compound & symmetry & case & experiment & theory & remark & magnetic moment per atom [Bohr magnetons per atom] \\
\hline
Ba$_2$FePtO$_6$ & Fm$\bar{3}$m & (110) in-plane biaxial strain of +0.8% & - & OFR2 & - & 0.59 \\
ZrNbF6 & Fm-3m & - & - & r2SCAN meta-GGA & - & 0.00 \\
Co$_2$Ta$_9$Se$_6$ & P$\bar{6}$2m & - & - & r2SCAN meta-GGA & - & 0.00 \\
Fe2Pd6Sb & Fmmm & - & - & r2SCAN meta-GGA & - & 0.00 \\
CoGa$_2$Se$_4$ & I$\bar{4}$2m & (001) in-plane biaxial strain of +0.75% & - & DFT (PBEsol) & - & 0.00 \\
YbRu$_2$Si$_2$ & I4/mmm & - & - & r2SCAN meta-GGA & - & 0.00 \\
CaTiV$_2$O$_7$ & Pnma & - & - & r2SCAN+U & - & 0.00 \\
CoCuAl2 & P4/mmm & - & - & OFR2 & - & 0.16 \\
FeCuO$_3$ & R$\bar{3}$ & - & - & optPBE-vdW & - & 0.00 \\
FeO & Cmcm & - & - & HSE06 hybrid DFT & - & 0.00 \\
Ba2 Ce1 Co2 O6 & C2/m & - & - & r2SCAN+U & - & 0.00 \\
Al$_2$Se$_2$S & Cc & - & - & r2SCAN meta-GGA & - & 0.00 \\
9R-BaRuO$_3$ & R$\bar{3}$m & - & BaRuO3 (3C cubic perovskite, Pm-3m): saturation moment per atom = 0.16 μB & HSE06+D3 & in its own antiferromagnetic order & 0.00 \\
Na$_3$ReH$_6$ & Fm$\bar{3}$m & - & - & r2SCAN meta-GGA & - & 0.20 \\
Ag$_2$InAlO$_4$ & P$\bar{3}$m1 & - & - & HSE06 hybrid DFT & - & 0.00 \\
Sc$_4$ZnGa$_3$ & Amm2 & - & - & r2SCAN meta-GGA & the magnetic order is undecided & 0.17 \\